Calculated properties

HSE03 run on cubic BP finished: calculated band gap = 1.77 eV; vs experimental value: band gap 2.0 eV (300 K)
r2SCAN run on ThPd2Si2 [I4/mmm] finished: calculated band gap = 0.00 eV
WC run on rock salt ZnO, 12 GPa finished: calculated band gap = 1.14 eV; vs experimental value: ZnO (hexagonal) at ambient pressure: band gap 3.2 eV (300 K, direct)
r2SCAN+rVV10 run on V4Se8SI4 [#129] finished: calculated band gap = 0.84 eV
HSE06 run on SnSb2O6 [P-31m] finished: calculated band gap = 2.47 eV
r2SCAN+rVV10 run on As4S10 [#217], non-spin-polarized finished: calculated band gap = 2.04 eV; vs experimental value: As4S10 (amorphous): optical gap 2.2 eV (optical absorption edge)
r2SCAN+rVV10 run on Cd(NO3)Cl [#7] finished: calculated band gap = 3.86 eV
DD-r2SCANH with spin-orbit coupling run on ZnSO4 [#63] finished: calculated band gap = 8.09 eV
r2SCAN+rVV10 run on Tl2BiInS4 [#15] finished: calculated band gap = 1.04 eV
HSE06 run on Mg2PoTe [#33] finished: calculated band gap = 2.58 eV
HSE06 run on CuTaCl6 [#146] finished: calculated band gap = 1.92 eV
r2SCAN+rVV10 run on NO2Cl [#4] finished: calculated band gap = 3.46 eV